First-principles data

compound & space group & system & method & atomic volume [Å³/atom] & observed \\
\hline
InGa$_{3}$Al$_{4}$N$_{8}$ & P3m1 & under 12 GPa & HSE06 & 11 & - \\
rubidium sulphide & P4$_{2}$/mnm & - & PBEsol & 46 & Rb2S (Fm-3m): volume = 37.31 Å³/atom (diffraction) \\